Computed values

perovskite YTiO3 in Pnma was studied in r2SCAN+U, Reuss's bound at 300 K, where its r2SCAN+U Reuss bulk modulus B$_{R}$ at 300 K equals 175.2 GPa. In the lab, it shows a bulk modulus of 163 GPa (orthorhombic perovskite (GdFeO3 type), 295 K, synchrotron powder XRD in diamond-anvil cell).